Simulation summary

Formula  Symmetry  Case  measured  Functional  Atomic volume [Å3/atom]
Nb2VAlN2  Imm2  -  -  PET-OMat-S (machine-learned potential)  13
GeSnO4  Cc  -  -  r²SCAN  19
Cu2AuSn4  R-3m  -  -  r²SCAN  21
HfSnS2Te2  P-3m1  -  -  optB88-vdW  27
Sr2CaGeO  P4/mmm  -  -  SG4  24
Ag3Ge2  P-3m1  -  -  r²SCAN  20
CsLiMgH4  R3m  -  -  r²SCAN  14
C16H16N4O  P-1  -  -  r2SCAN+rVV10  9
RhZn6  Cmmm  -  -  r²SCAN  15
K2HgAuCl6  C2/m  -  -  r2SCAN+rVV10  28
Y3Mg3Rh2Zn  P-62m  -  -  r²SCAN  21
V8Mo3WNi4  I4/mmm  -  -  r²SCAN  13
Au2NiAg3In2  C222  -  -  GGA-PBEsol  17
WO3  P6/mmm  -  WO3 (P21/c): volume 13.24 Å³/atom (diffraction)  PBEsol+SOC  11
B2 TaRu  Pm-3m  at 3 gigapascals  TaRu (Pm-3m) at ambient pressure: volume 16.19 Å³/atom (diffraction)  AM05+SOC  15
ZrCo2Ga Heusler alloy  -  -  -  OFR2  13